r2SCAN+rVV10 gives amorphous germanium-arsenic-selenium (27 at.% Ge, 38 at.% As and 35 at.% Se) (remark: a learned potential made the glass) a cv (harmonic, 500 K) of 0.323 J/(g K) and a cv (harmonic, 600 K) of 0.325 J/(g K).

PBEsol predicts that Cs3 H6 Re1 (space group No. 225) has a magnetization M of 0.20 μB per atom.

r²SCAN predicts that Hf3 O8 Ti1 (space group No. 2) has a volume of 11.1 A^3/atom.

rev-vdW-DF2 gives Al1 Br1 O1 (space group No. 29) a heat of formation of -2.26 eV per atom.

r2SCAN+U predicts that Ca2 In1 Mn1 O5 (space group No. 4) (T/K = 300) has a κL along a in a single 100 nm grain of 3.5 W/m·K, a lattice contribution to the thermal conductivity along b within one grain of size 100 nm of 1.3 W/m·K and a phonon thermal conductivity in the c direction inside one 100 nm grain of 2.0 W/m·K.

PBEsol predicts that Hf1 S4 Sn1 (space group No. 82) has a wavenumber of the lowest-lying optical phonon at the Brillouin zone centre (negative if imaginary) of 62.39 cm⁻¹, a ⟨ε∞⟩ of 5.765 and a n_avg (long-wavelength limit, mean over directions) of 2.401.

r²SCAN predicts that S4 Tm2 Zn1 (space group No. 62) has an electron Fröhlich coupling constant of 1.67, an electron polaron binding energy of 62 meV, a m*_pol (electron) of 0.84 m0, a hole Fröhlich coupling constant of 1.69, a hole polaron stabilization energy of 62 meV and a h⁺ polaron eff. mass of 0.88 m0.

In experiments on unstrained MnNi3 (Pm-3m), the volume is 11.60 Å³/atom (diffraction). r²SCAN predicts that Cu3Au-type MnNi3 (uniaxial strain ∥ [001]: -1%) has a volume of 11.1 A^3/atom.

r2SCAN+U gives BaWF7 (space group P21/m) a magnitude of the W spin magnetic moment with spin-orbit coupling of 0.45 μB and a total spin moment (SOC included) of 0.98 μB per formula unit.

rev-vdW-DF2 predicts that PbSnS2 (space group Amm2) has a volume of 26.4 A^3/atom.

r2SCAN+U+rVV10 predicts that N1 Ni1 O5 P1 (space group No. 31) has a heat of formation of -1.28 eV per atom.

r²SCAN gives the Be interstitial (Be_i) in Al1 C1 Ta3 (space group No. 63) a binding energy (BE) of one additional Be atom of -2.65 eV, a relaxation volume of one Be interstitial of 11.1 Å³ and a net spin moment change of the simulation cell after inserting one beryllium atom of 0.00 μB.